Formula  Space group  System  Theory  Remark  Result  experimental value
Mn7ZnN2  P4/mmm  -  r²SCAN  -  volume magnetization μ0M 1.11 T; spin polarization at the Fermi level -37 %  -
CaLiGe2  Pnma  -  r²SCAN  -  Ge 4s electron count per atom (filled states) 1.5; Ge 4s-band center vs. EF (occupied states) -8.40 eV; Ge 4p electron count per atom (filled states) 3.4; Ge 4p-band center vs. EF (occupied states) -2.46 eV  -
4H-SiC  -  Ge-on-Si substitution adjacent to an Al-on-Si substitution (GeSi–AlSi)  HSE06  -  acceptor ionization energy (0/-) 0.21 eV; (0/-) acceptor level below the conduction band 2.93 eV  -
YCrS3  Pnma  -  r2SCAN and HSE06  -  maximum polar-mode LO frequency ωLO 380 cm⁻¹  -
Y2MnZn4Ga3  P-4m2  -  HISS  -  net magnetic moment μ 0.43 μB per atom  -
Cu2SrBaS3  C2/m  -  r²SCAN  -  net magnetic moment μ 0.00 μB per atom  -
CaSc4S6  Cmcm  -  r²SCAN  -  Sc 3d electron count per atom (filled states) 1.8; S 3p electron count per atom (filled states) 4.9; S 3p-band center vs. EF (occupied states) -4.57 eV  -
chalcopyrite CuAlS2  I-42d  -  r²SCAN  -  energy of the next band above the CBM at the same k-point, relative to the CBM 0.02 eV; closest approach in energy of the top valence band to the next lower band around the VBM 0.09 eV; mh* along the lightest direction 1.14 m0; hole effective mass in the heaviest direction 1.85 m0; depth of the highest opposite-spin valence state below the valence band maximum 0.00 eV; energy separation between the highest and second-highest valence bands at the VBM k-point 0.17 eV  hole mass = 1.1 m_e (single crystal, heavy holes, topmost valence band V1, from exciton translation mass 1.0-1.3, exciton reflectivity analysis)
Y2AlSi2  Immm  -  r²SCAN  -  a-axis resistivity at 300 K 31 micro-ohm cm; b-axis resistivity at 300 K 17 micro-ohm cm; ρc(300 K) 41 micro-ohm cm  -
Cu2PdMg  P4/mmm  -  r²SCAN  -  ΔHf -0.29 eV/atom  -
CIN  R3m  at 1 GPa  LDA  without LO-TO splitting  highest optical phonon frequency at Γ 2158 cm⁻¹  CIN (R3m) at ambient pressure: highest zone-centre phonon = 2172 cm⁻¹ (78 K, Raman)
Ba2Zn4Ge3Si  P-4m2  -  r²SCAN  -  V/N 21.3 A^3/atom  -
RuMnLiO6  C2  -  r²SCAN  -  energy above the convex hull 170 meV per atom; cohesive energy per atom 4.46 eV/atom; mass density 4.14 g/cm³  -
Al2ZnSeS3  P1  -  r²SCAN  -  energy above the convex hull 8 meV per atom; cohesive energy per atom 4.01 eV/atom; mass density 3.22 g/cm³  -
Y3BC3  Cmcm  -  r²SCAN  -  theoretical band gap 0.00 eV  -
GaCdAsS  R3m  self-trapped electron  r²SCAN  no self-trapped carrier was found  energy gain of the trapped state over the delocalized state 0.00 eV  -
Mn2Fe3Al3  Cmmm  -  phonons alone in PBEsol, with the spins held in order, at 300 K  -  phonon-limited electrical resistivity at 300 K 40.82 micro-ohm cm; electron mean free path due to electron-phonon scattering at 300 K 6.8 nm  -
rammelsbergite (NiAs2)  Pnnm  -  r²SCAN  -  shear modulus μ 66 GPa; elastic modulus 169 GPa  -
PdSeO3  -  P-on-O substitution (PO) (3-fold site) in a sheet, 1 in 18  MS1  doubtful: it includes the strain energy of another functional's geometry  energy of substitution 0.85 eV  -
Ir2NiFe  I-4m2  -  r²SCAN  -  mean net atomic charge of Fe from Bader analysis 0.77 e; mean net atomic charge of Ni from Bader analysis 0.17 e; mean net atomic charge of Ir from Bader analysis -0.47 e  -
GaNiYGe2  Cmmm  -  r²SCAN  -  electric field gradient Vzz at Y 2.49 ×10²¹ V/m²; η of the EFG at Y 0.05; electric field gradient Vzz at Ni -1.23 ×10²¹ V/m²; η of the EFG at Ni 0.20; Ni quadrupolar coupling constant CQ (absolute value) 4.81 MHz; highest Ni NQR frequency 2.42 MHz  -
Au2SrSi2(101) surface  I4/mmm  outermost layer Sr, subsurface Au and, on the other side, outermost layer Au, subsurface Si  r²SCAN  -  mean specific surface energy 0.94 J/m²; average isotropic surface stress (positive = tensile) 1.7 N/m  -
ScAgCaSe3  P21/m  -  r²SCAN  -  theoretical Eg (direct) 0.91 eV  -
Al3Hf2Mg  P63/mmc  -  r²SCAN  -  compression modulus 111 GPa  -